In the lab, Pb2CoTeO6 (P21/c) shows a Néel temperature of 16 K (roughly, from the heat capacity, on a polycrystal). With r2SCAN+U, we obtain for Pb₂CoTeO₆ [P1̄] an antiferromagnetic transition temperature of 19 K, a mean-field critical temperature of 34 K, a Curie–Weiss temperature of -77 K, a magnon energy bandwidth of 10 meV, a speed of the fastest magnons of 6.2 km/s and a minimum spin-wave velocity of 1.1 km/s. In experiments on VB2 (P6/mmm), the Young's modulus is 510 GPa. With vdW-DF2, we obtain for AlB2-type VB2 [P6/mmm] a modulus of elasticity in shear (isotropic) of 211 GPa, an E (polycrystalline average) of 497 GPa, an isotropic transverse contraction ratio of 0.178, an elastic stiffness constant C11 of 625 GPa, an elastic stiffness constant C12 of 110 GPa and an elastic stiffness constant C13 of 116 GPa.